DFT results

rhombohedral Na2BeF4 (sodium tetrafluoroberyllate) (R-3) by r2SCAN, of the electrons alone, at long wavelengths => birefringence δ 0.004, refractive index 1.315
orthorhombic Li3NbOCl5 (Cmmm) by r2SCAN, of the electrons alone => birefringence δ 0.300, refractive index 1.953
monoclinic V2O5 (vanadium pentoxide) (C2/m) by r2SCAN, of the electrons alone, at long wavelengths => birefringence δ 0.484, refractive index 2.299; vs lab value: V2O5 (Pmmn): refractive index 2.42
delta-uranium trioxide by r2SCAN, of the electrons alone, at long wavelengths => birefringence δ 0.000, refractive index 2.411
trigonal Cs2LiYCl6 (CLYC) (P-3m1) by r2SCAN, of the electrons alone, at long wavelengths => birefringence δ 0.021, refractive index 1.663; vs lab value: Cs2LiYCl6 (Fm-3m): refractive index 1.81 (at 305 nm)
rock-salt LiCl (Fm-3m) by r2SCAN, of the electrons alone, at long wavelengths => birefringence δ 0.000, refractive index 1.690; vs lab value: refractive index 1.662 (at 589.3 nm, immersion method)
RbAuP (C2/m) by r2SCAN, of the electrons alone, at long wavelengths => birefringence δ 0.857, refractive index 2.821
monoclinic ScI3Cl2 (C2/m) by r2SCAN, of the electrons alone, at long wavelengths => birefringence δ 0.185, refractive index 1.916